With r2SCAN with spin–orbit coupling, we obtain for CdInPS (R3m) an intrinsic a-axis conductivity normalised by the relaxation time τ at 600 K of 5e-05 ×10¹⁸ per Ω m s, an intrinsic a-axis conductivity normalised by the relaxation time τ at 900 K of 0.0041 ×10¹⁸ per Ω m s, an intrinsic c-axis conductivity per unit relaxation time (σ_c/τ) at T = 600 K of 4.1e-05 ×10¹⁸ per Ω m s and an intrinsic c-axis conductivity per unit relaxation time (σ_c/τ) at T = 900 K of 0.0034 ×10¹⁸ per Ω m s.
Calculations on monoclinic Ca4CrCo2C5 (C2/m, No. 12) with r²SCAN yield a largest local spin moment inside an integration sphere of 2.53 μB.
With r2SCAN+U, we obtain for rhombohedral caesium hexafluorouranate(V) (R-3, No. 148) a gap to the next-higher conduction band in the same spin channel of 0.00 eV, a spin splitting between the conduction band edges of 0.05 eV, a valence-band density-of-states effective mass of 35 m_0, a valence band effective density of states N_v at 300 K of 5.1e+21 cm⁻³, a separation of the two highest valence bands in the VBM spin channel of 2.22 eV and a ΔE to VB top of opposite spin of 2.16 eV.
With PBEsol, we obtain for rutile-type tungsten(IV) oxide an average volume per atom of 10.9 Å³ per atom. In the lab, WO2 (P21/c) shows a volume of 11.09 Å³/atom (diffraction).
With r²SCAN, we obtain for tetragonal LaScMg2 (P4/mmm, No. 123) an average Bader volume of La of 32.2 Å³, an average Bader volume of Sc of 19.9 Å³ and an average Bader volume of Mg of 28.4 Å³.
Calculations on orthorhombic Zr6Bi2Te (Amm2, No. 38) with r²SCAN yield a bare intraband plasma frequency ħω_p of 2.27 eV, a lowest principal unscreened plasma frequency of 2.20 eV, an energy of the lowest-lying plasmon of 17.05 eV, a localized surface plasmon resonance quality factor −ε_1/ε_2 at 633 nm of 0.04, an α_s (opaque sample) of 44 % and a T_lum (film thickness 10 nm) of 23 %.
With CAM-B3LYP, we obtain for CuWO3F2 (P21/m) (at 16 GPa) a maximum site-projected spin moment of 0.807 μB.
Calculations on B2 CoFe (Pm-3m, No. 221) (uniaxially strained by -0.8% along [001]) with PBEsol yield a calculated band gap E_g of 0.00 eV. Measurements on unstrained CoFe (phase not stated) find a band gap of 0 eV (metallic, no gap).
Calculations on monoclinic La4PdPTe2 (P2/m, No. 10) with r2SCAN+rVV10 yield an electron occupation of the 5d subshell per lanthanum atom of 2.1, an electron occupation of the 4f subshell per lanthanum atom of 0.2, a barycentre of the filled part of the La 4f band referenced to the Fermi energy of -2.36 eV, an electron occupation of the 4d subshell per palladium atom of 9.2, a barycentre of the filled part of the Pd 4d band referenced to the Fermi energy of -3.46 eV and an electron occupation of the 3p subshell per phosphorus atom of 3.8.
With r²SCAN, we obtain for SrPdGa3 (Cmcm) a Drude plasma energy of 4.1 eV, an RMS Fermi speed of 0.69 ×10⁶ m/s, an electron–phonon coupling-weighted log-average phonon energy ħω_log of 13 meV, a ħω̄_2 of 16 meV, an electron-phonon coupling constant λ times mean square phonon energy of 79 meV² and a phonon energy ħω where cumulative λ(ω) reaches λ/2 of 14 meV.
Calculations on tetragonal TmFe2Si2 (I4/mmm, No. 139) with r²SCAN yield a spectral reflectance R(λ) at 450 nm of 39 %, a spectral reflectance R(λ) at 550 nm of 46 %, a spectral reflectance R(λ) at 633 nm of 48 % and a spectral reflectance R(λ) at 650 nm of 48 %.
With r²SCAN, we obtain for monoclinic scandium monosilicate (P21/c, No. 14) a net magnetization of 0.00 μ_B/atom.
With MS-B86bl, we obtain for rhombohedral ordered Ga0.75Al0.25P0.25Sb0.75 (R3m, No. 160) (remark: doubtful: it includes the strain energy of another functional's geometry) a formation enthalpy of -0.17 eV/atom.
Calculations on hexagonal KZnAs (P63/mmc, No. 194) (at T = 300 K) with r2SCAN+rVV10 yield a cubic anharmonicity of the forces at classical thermal amplitudes as a percentage of the harmonic term of 21, a 100 × τ_4ph⁻¹/τ_total⁻¹ for heat-carrying modes of 15 and a Wigner coherence term as a percentage of total κ_L of 2.
Calculations on Cu3P8S6Cl3 (Pnma) with HSE06 yield a calculated minimum direct band gap of 3.00 eV and a calculated band-gap energy (incl. SOC) of 2.95 eV.
With r²SCAN, we obtain for monoclinic Mg2CuGa2 (C2/m, No. 12) a width of the energy range where the principal components of Re ε differ in sign of 0.00 eV and a mean imaginary part of the interband dielectric function from 800 to 2500 nm of 40.
Calculations on NiSc2B4O10 (P21/c) with r2SCAN+U yield an energy separation between the spin-up and spin-down valence band maxima of 0.64 eV and an E_CBM(opposite spin) − E_CBM of 0.26 eV.
Calculations on monoclinic ZnGa2S2Te2 (C2, No. 5) with r2SCAN+D3(BJ)-ATM (remark: doubtful) yield a hole effective mass (harmonic mean over directions) of 0.290 m_0.
With r²SCAN, we obtain for orthorhombic V6PtGa (Amm2, No. 38) a density of states at the Fermi level with spin-orbit coupling of 0.81 per eV per atom.
Calculations on rhombohedral Lu2N (R-3m, No. 166) with PBEsol yield a lowest Γ-point phonon frequency excluding acoustic modes (imaginary reported as negative) of 107.2 cm-1, a phonon contribution to the basal-plane electrical resistivity at 300 K of 20.34 uOhm cm, a ρ_ph(300 K) along c of 63.94 uOhm cm, an electron-phonon mass enhancement parameter λ of 0.349 and an electron mean free path at 300 K of 5.635 nm.
With r2SCAN with HSE06 band edges, we obtain for a hydrogen interstitial defect (H_i) in wollastonite (monocalcium silicate) (P-1, No. 2) (growth conditions giving the lowest defect formation energy) an E_form (E_F at midgap) of 1.06 eV.
Calculations on Zr3IrCu2Al3 (P-62m) with r²SCAN yield an average volume per atom of 16.9 Å³ per atom.
With r2SCAN with spin–orbit coupling, we obtain for cubic ScZrCo2 (Fm-3m, No. 225) a μ_orb of Sc (spins ∥ a) of -0.009 μB, a μ_orb of Zr (spins ∥ a) of -0.006 μB and a μ_orb of Co (spins ∥ a) of 0.042 μB.
Calculations on orthorhombic ordered KCuS0.5Te0.5 (Amm2, No. 38) with r²SCAN yield an average volume per atom of 31.3 Å³ per atom.